Computed values

We ran DFT (r2SCAN) on KS2AtO8 [C2/m] and found that its calculated E_g is 3.0 eV.

We ran DFT (r2SCAN) on Ca5CuO6 [C2/m] and found that its V/N is 13 Å^3/atom.

We ran DFT-PBEsol on Sr3GeO [Pnma] (-1.2% uniaxial strain along [010]) and found that its V/N is 25 Å^3/atom. Measurements on unstrained Sr3GeO (Pnma) find a volume of 25.73 Å³/atom (diffraction).

We ran r2SCAN+U on NaPuSn2Cl8 [P-1] and found that its calculated E_g is 2.0 eV.

We ran r2SCAN with HSE06 band edges on a Si vacancy in high-temperature clinoenstatite (magnesium metasilicate) [C2/c] (at the allowed chemical potentials that minimize its formation energy) (remark: further charges may be stable) and found that its defect formation energy at the valence band maximum (q = +2) is 3.81 eV, its defect formation energy at the valence band maximum (q = +1) is 4.47 eV, its defect formation energy at the valence band maximum (q = 0) is 5.98 eV, its defect formation energy at the valence band maximum (q = -1) is 9.17 eV, its defect formation energy at the valence band maximum (q = -3) is 13.98 eV and its defect formation energy at the valence band maximum (q = -4) is 17.95 eV.

When Ba2MnSe3 [Pnma] is calculated with r2SCAN+rVV10, the elastic stiffness constant C44 is 23.7 GPa, the elastic stiffness constant C55 is 24.4 GPa and the elastic stiffness constant C66 is 30.4 GPa.

When Li2UHf2S6 [C2/m] is calculated with DFT (r2SCAN), the closest Li–S contact distance is 2.56 Å, the closest Hf–S contact distance is 2.57 Å and the closest U–S contact distance is 2.74 Å.

We ran r2SCAN+rVV10 on K2Hg3Ge2S8 [C2] and found that its energy above hull (E_hull) is 0.0 meV/atom, its energy of cohesion is 3.11 eV per atom, its ρ is 4.68 g/cm^3 and its ΔH_f (incl. SOC) is -0.660 eV per atom. Experimentally, K2Hg3Ge2S8 (α, orthorhombic, Aea2) has a density of 4.674 g/cm³ (from X-ray cell).

We ran DFT (r2SCAN) on Sc2Rh2Ga [Immm] and found that its bulk modulus B_0 is 134 GPa.

When S vacancy in LaOS [Cmce] is calculated with r2SCAN with HSE06 band edges, the transition level ε(0/-) measured from the VBM is 1.65 eV and the transition level ε(0/-) measured down from the CBM is 0.85 eV.

We ran DFT (r2SCAN) on TiFeRhGa [F-43m] and found that its average phonon frequency is 211 cm⁻¹, its Debye temperature θ_D from the average phonon frequency is 405 K, its maximum phonon gap is 0 cm⁻¹, its zero-point energy correction is 39.3 meV/atom and its specific heat c_v at 298 K is 0.330 J/(g K).

When LaNi4Si [Cmmm] is calculated with DFT (r2SCAN), the principal component of the electric field gradient at the lanthanum site is -9.10 ×10²¹ V/m², the η of the EFG at La is 0.95, the La quadrupolar coupling constant C_Q (absolute value) is 45.3 MHz, the highest ν_NQR(La) is 8.78 MHz, the principal component of the electric field gradient at the silicon site is 1.68 ×10²¹ V/m² and the η of the EFG at Si is 0.42.

We ran r2SCAN+rVV10 and r2SCAN on Ba3Sr3As4P2 [P-62m] and found that its elastic stiffness constant C11 is 70.2 GPa, its elastic stiffness constant C12 is 32.8 GPa, its elastic stiffness constant C13 is 26.5 GPa, its elastic stiffness constant C33 is 68.8 GPa and its elastic stiffness constant C44 is 24.8 GPa.

When La2NiPt4Ga3 [P-4m2] is calculated with DFT (r2SCAN), the electron occupation of the 5d subshell per platinum atom is 8.9, the Pt 5d-band center vs. E_F (occupied states) is -3.73 eV, the electron occupation of the 4s subshell per gallium atom is 1.2, the Ga 4s-band center vs. E_F (occupied states) is -6.97 eV, the electron occupation of the 4p subshell per gallium atom is 2.2 and the Ga 4p-band center vs. E_F (occupied states) is -3.43 eV.

We ran DFT (r2SCAN) on Sc2RhPd5 [Pbam] and found that its ratio of absorption cross-section to particle volume for a small sphere suspended in water at wavelengths of 400 to 700 nm is 9.3 μm²/μm³ and its ratio of absorption cross-section to particle volume for a small sphere suspended in water at wavelengths of 700 to 1350 nm is 6.7 μm²/μm³.

When NbAs (001) [I4_1md] on top of YAg (110) [Pm-3m] is calculated with r2SCAN+rVV10, the minimum atom–atom distance between film and substrate is 2.79 Å.

When LiGaW2O8 [P2/c] (at 300 K) is calculated with DFT (r2SCAN), the frequency below which phonons contribute 50% of κ_L in 100 nm grains is 71 cm⁻¹ and the frequency below which phonons contribute 90% of κ_L in 100 nm grains is 278 cm⁻¹.

When Ag2Cu2TiS4 [I-42m] is calculated with DFT (r2SCAN), the energy above hull (E_hull) is 0.0 meV/atom, the energy of cohesion is 4.01 eV per atom and the ρ is 4.82 g/cm^3.

When CuGeAsTe [R3m] is calculated with DFT (r2SCAN) (remark: without scattering by electrons; metallic, and in good metals electrons carry most of the heat; the lattice part leaves out scattering by electrons, so may be too high), the electronic contribution to the thermal conductivity at 300 K (Wiedemann–Franz law) is 15.00 W/m-K, the aa component of the lattice thermal conductivity tensor at 300 K (BTE with r2SCAN force constants) is 13.00 W/m-K, the component of the lattice thermal conductivity tensor along b at 300 K (DFT-r2SCAN, BTE) is 13.00 W/m-K, the lattice thermal conductivity κ_L in the c direction at 300 K from the phonon BTE with the r2SCAN functional is 12.32 W/m-K, the isotope-pure κ_ph at T = 300 K, averaged over directions (BTE, r2SCAN) is 13.14 W/m-K and the lattice thermal conductivity along the most conductive direction at 300 K (BTE, r2SCAN) is 13.00 W/m-K.

We ran DFT-PBEsol on IrNi4 [I4/mmm] and found that its wavenumber of the lowest-lying optical phonon at the Brillouin zone centre (negative if imaginary) is 109.1 cm⁻¹.

We ran DFT (r2SCAN) on Ti5WO13 [P2/m] and found that its ρ is 4.49 g/cm^3, its decomposition energy (negative if stable) is 49 meV/atom and its energy of cohesion is 6.66 eV per atom.

We ran r2SCAN+rVV10 on Zr3Te4 [C2/m] and found that its λ_dip (reflectance) is 680 nm and its minimum reflectance of the dip is 29 %.

When Ti3Nb2Si4 [P2_1/c] is calculated with DFT (r2SCAN), the ratio of absorption cross-section to particle volume for a small sphere suspended in water at wavelengths of 400 to 700 nm is 15 μm²/μm³ and the ratio of absorption cross-section to particle volume for a small sphere suspended in water at wavelengths of 700 to 1350 nm is 4.7 μm²/μm³.

When the (100) facet of V2RhGa [I4/mmm] (film 6.2 angstroms in thickness) is calculated with DFT (r2SCAN), the density of electronic states g(E) within roughly 0.2 eV on either side of the Fermi level is 0.959 states/eV per atom.